Measured properties

composition, source, unit-cell volume
"KUCuS3 (Cmcm, 24 atoms per cell, 293 K, diffraction)", experimental, "567.8 Å³, or 23.66 Å³ per atom"
"CsMgF3 (9R, R-3m, hexagonal axes, Z = 9, X-ray diffraction)", experimental, "727.2 Å³, or 16.16 Å³ per atom"
"CaMg2Sb2 (CaAl2Si2 type, trigonal, P-3m1, 5 atoms per cell, literature diffraction)", experimental, "142.6 Å³, or 28.51 Å³ per atom"
"Ca4As3 (Pbam, 56 atoms per cell, 150 K, diffraction)", experimental, "1436 Å³, or 25.64 Å³ per atom"
"ThGeS (I4/mmm, Z = 4, diffraction)", experimental, "266.2 Å³, or 22.18 Å³ per atom"
"C (Fd-3m, 8 atoms per cell, 313 K, diffraction)", experimental, "45.38 Å³, or 5.67 Å³ per atom"
"VZrF6 (Fm-3m, 32 atoms per cell, diffraction)", experimental, "535.6 Å³, or 16.74 Å³ per atom"
"ZrSnTe (P4/nmm, Z = 2)", experimental, "143.2 Å³, or 23.87 Å³ per atom"
"MnS (wurtzite, P63mc, 4 atoms per cell, red form)", experimental, "88.61 Å³, or 22.15 Å³ per atom"
"InTi5Sb2 (tetragonal, I4/mcm, Z = 4)", experimental, "634.3 Å³, or 19.82 Å³ per atom"
"EuPb3 (Pm-3m, Z = 1)", experimental, "119 Å³, or 29.74 Å³ per atom"
"LiCdFeF6 (LiCaAlF6 type, P-31c, Z = 2)", experimental, "216.5 Å³, or 12.03 Å³ per atom"